Calculated properties

monoclinic AuAsTe (Cm, monoclinic) by r²SCAN+rVV10 -> formation energy -0.02 eV per atom
R3m InSe(0001) on I41/a BaWO4(101) by r²SCAN+rVV10 -> work of separation 0.228 J/m², shortest distance across 3.12 Å, interface dipole 0.282 eV
chalcopyrite-type zinc silicon diphosphide, under uniaxial strain of -1% in the [110] direction by r²SCAN -> lattice constant a 5.350 Å, lattice constant c 10.51 Å, density 3.430 g/cm³, mean distance to the nearest neighbour 2.276 Å, shortest distance from P to its first shell of neighbours 2.251 Å, longest distance from P to its first shell of neighbours 2.360 Å; vs measured: unstrained ZnSiP2 (I-42d): a = 5.4, c = 10.44 Å, density 3.39 g/cm³ (X-ray)
spinel tricobalt tetraselenide, calculated at 600 K by r²SCAN -> frequency below which heat is carried (50%) 61 cm-1, frequency below which heat is carried (90%) 148 cm-1
FeOCl-type titanium nitride iodide by r²SCAN+rVV10 -> mean phonon frequency 287 cm-1, Debye temperature of the mean phonon frequency 550 K, widest phonon gap 0 cm-1, zero point energy 53.3 meV/atom, isochoric specific heat at 298 K 0.326 J/(g K)
Sc3O4I (Cmcm) by HSE06 -> theoretical band gap 4.74 eV
AlB2-type calcium disilicide (P6/mmm, hexagonal) by r²SCAN -> absorption of a small sphere in water (400 to 700 nm) 26 μm²/μm³, absorption of a small sphere in water (700 to 1350 nm) 4.8 μm²/μm³
Cr2ZrO7 (Pnnm) by HSE06 -> sizes of the largest moments within atomic spheres (Cr) 0.84 μB, sizes of the largest moments within atomic spheres (O) 0.20 μB
orthorhombic Sc5AsS4 (Immm, orthorhombic), As/Sc site exchange, charge: 0 by r²SCAN (remark: ends as another defect, in which an exchanged atom lies far from the site that it was given) -> energy to exchange two nearby atoms 9.30 eV
orthorhombic ThOs2B2 (Fddd, orthorhombic) by r²SCAN -> states at the Fermi level per eV per atom of its element (Th 6d) 0.37, states at the Fermi level per eV per atom of its element (Th 5f) 0.14, states at the Fermi level per eV per atom of its element (Os 5d) 0.28, states at the Fermi level per eV per atom of its element (B 2p) 0.086
wolframite-type scandium orthoniobate (P2/c, monoclinic), native oxygen interstitial (O_i) by r²SCAN with HSE06 band edges -> zero phonon line (hole capture at charge -1) 2.82 eV, relaxation energy (hole capture at charge -1) 1.99 eV, emission width at 300 K (hole capture at charge -1) 0.80 eV
tetragonal FeCoNi2 (P4/mmm, tetragonal) by r²SCAN -> bulk modulus 210 GPa
orthorhombic Pt7Ge2B2 (Cmmm, orthorhombic) by r²SCAN -> reflectance (450 nm) 54 %, reflectance (550 nm) 58 %, reflectance (633 nm) 58 %, reflectance (650 nm) 58 %
tetragonal NbPd2Al (P4/mmm, tetragonal) by HSE06 -> lowest optical phonon at the zone centre (negative if imaginary) 114.3 cm⁻¹
triclinic CuGeF6 (P-1, triclinic) by r²SCAN -> bulk modulus 37 GPa
monoclinic Ba2Ir (C2/m, monoclinic) by r²SCAN+rVV10 -> volume 39.8 Å³ per atom
monoclinic Rb2Zn3F8 (C2/m, monoclinic) by r²SCAN -> energy above hull 49 meV/atom, cohesive energy 3.71 eV/atom, density 4.08 g/cm³
trigonal AgScP2S6 (P-31c, trigonal) by r²SCAN+rVV10 -> electron mass (in the ab plane) 2.3 m_e, electron mass (along c) 9.2 m_e
chalcopyrite cadmium germanium diarsenide, at p = 0.5 GPa by r²SCAN -> lattice constant a 5.970 Å, lattice constant c 11.27 Å, density 5.537 g/cm³, mean distance to the nearest neighbour 2.491 Å, shortest distance from Ge to its first shell of neighbours 2.441 Å, longest distance from Ge to its first shell of neighbours 2.441 Å; vs measured: CdGeAs2 (I-42d) at ambient pressure: a = 5.943 Å, density 5.612 g/cm³ (X-ray)
orthorhombic InAlS3 (Cmc2_1, orthorhombic) by r²SCAN+rVV10 and r²SCAN -> elastic constant (C11) 119 GPa, elastic constant (C12) 20.7 GPa, elastic constant (C13) 32.6 GPa, elastic constant (C22) 39.4 GPa, elastic constant (C23) 12.4 GPa, elastic constant (C33) 126 GPa
orthorhombic KNaTe (Pnma, orthorhombic), tellurium-site fluorine (F_Te) by r²SCAN+rVV10 with HSE06 band edges -> zero phonon line (hole capture at charge 0) 2.04 eV, relaxation energy (hole capture at charge 0) 0.57 eV, mean phonon energy (hole capture at charge 0) 21 meV, lower bound on the Huang Rhys factor (hole capture at charge 0) 26.8, classical barrier to nonradiative capture (hole capture at charge 0) 0.95 eV, emission peak if radiative (hole capture at charge 0) 1.47 eV
Hg2SiTe4 (I-4) by r²SCAN+rVV10 -> electron density of states mass 0.13 m_e, effective density of conduction states at 300 K 1.2e+18 per cm³, distance to the next conduction band 0.64 eV, hole mass 0.48 m_e, hole density of states mass 1.2 m_e, effective density of valence states at 300 K 3.4e+19 per cm³
hexagonal Ca3PtAl3Si2 (P-62m, hexagonal) by r²SCAN -> wavelength (dip in reflectance) 450 nm, reflectance (dip in reflectance) 42 %
tetragonal Li2EuGeS4 (I-42m, tetragonal), (101) face, top layer a half-occupied layer of Eu, then S, from the bulk band edges by r²SCAN -> surface electron affinity 2.42 eV